First-principles data

(H3O)Ge2HBr2 [R3m] (start: r²SCAN) was studied in GW (G0W0@r²SCAN), where its calculated Eg equals 1.38 eV. Within a learned potential, which relaxed it where DFT didn't, trigonal Hf2In2N [#164] is found to have a MLIP-relaxed volume of 17.93 A^3/atom, a formation energy (MLIP relaxation, no DFT) of -0.822 eV per atom and an energy above the convex hull after relaxation with a machine-learned potential alone of 107 meV per atom. BaNi2Zn3In6 [P6/mmm] was studied in PBEsol, where its atomic volume equals 20.3 A^3/atom. orthorhombic CTaTi [#65] was studied in PET-OMat-S (machine-learned potential), where its atomic volume equals 13.7 A^3/atom. Na2BeI4 [Pnma] was studied in r²SCAN+rVV10, where its atomic volume equals 34.6 A^3/atom. InAl2PAs2 [I-4m2] was studied in PBEsol, where its c13 equals 54.76 GPa, its c33 equals 99.73 GPa, its c44 equals 45.99 GPa, its VRH Poisson's ratio equals 0.284, its theoretical Vickers hardness (Hv, empirical model) equals 5.393 GPa and its longitudinal acoustic velocity (polycrystalline average) equals 5.381 km s⁻¹. Within PBEsol, trigonal AlP2Sc [#156] is found to have a c13 of 60.79 GPa, a c33 of 102.0 GPa, a c44 of 8.39 GPa, a VRH Poisson's ratio of 0.405, a longitudinal acoustic velocity (polycrystalline average) of 6.198 km s⁻¹ and a polycrystalline transverse sound velocity of 2.480 km s⁻¹. tetragonal Au2O4Pb [#88] was studied in PBE, where its magnetic moment per atom equals 0.00 μB/atom. Within PBEsol, hexagonal BaClH [#194] is found to have a lowest Γ-point phonon frequency excluding acoustic modes (imaginary reported as negative) of 69.86 cm-1. Within r²SCAN+rVV10, orthorhombic Ge2NaSi4 [#63] is found to have an atomic volume of 19.8 A^3/atom. orthorhombic MnNiSi [#62] was studied in r2SCAN, where its incompressibility equals 156 GPa. orthorhombic CuNb3S6 [#36] (NM calculation) was studied in r²SCAN+rVV10, where its volumetric mass density equals 4.74 g/cm³, its cohesive energy (E_coh) equals 5.46 eV per atom and its density of states at the Fermi energy equals 0.51 per eV per atom. tetragonal Cl6Cs2Ru [#139] was studied in r²SCAN+rVV10, where its atomic volume equals 28.8 A^3/atom. rhombohedral BiO3Rh [#161] was studied in r2SCAN, where its modulus of rigidity equals 58 GPa and its Young's modulus E equals 155 GPa. Within r2SCAN, orthorhombic AlIrMg [#62] is found to have a volumetric mass density of 8.68 g/cm³, a cohesive energy (E_coh) of 4.75 eV per atom and a density of states at the Fermi energy of 0.30 per eV per atom. monoclinic BiRb2SbTe4 [#10] was studied in HSE06, where its calculated lowest direct bandgap equals 1.80 eV. Within r2SCAN, rutile O2Ru is found to have a calculated Eg of 0.00 eV. Experiment gives it a band gap of 0 eV (rutile, metallic, no gap). cubic TeZn was studied in LDA, where its atomic volume equals 26.7 A^3/atom. As measured, TeZn (F-43m) has a volume of 28.22 Å³/atom (diffraction). AgGaTe2 [I-42d] was studied in PET-OMAD-S (machine-learned potential), where its incompressibility equals 46 GPa. In experiments on it, the bulk modulus is 35.7 GPa (chalcopyrite). rhombohedral MgY [#166] was studied in PBEsol, where its incompressibility equals 43 GPa. Experiment gives MgY (Pm-3m) a bulk modulus of 42 GPa (Voigt average from measured stiffnesses). In4P3Sb [P-43m] was studied in MS2, where its atomic volume equals 27.8 A^3/atom. tetragonal InTaTi2 [#123] was studied in PBEsol with the coupling to phonons, where its linear specific heat coefficient equals 12.56 mJ/(mol K²). Within PBE, NiP3 [Im-3] is found to have a calculated Eg of 0.00 eV. Within r2SCAN, orthorhombic CoScSn [#62] is found to have a saturation magnetic polarisation Js of 0.00 T, a magnitude of the spin polarization at the Fermi level of 0.0 % and an energy of the lowest non-ferromagnetic order relative to the ferromagnetic state of -63.8 meV per magnetic atom.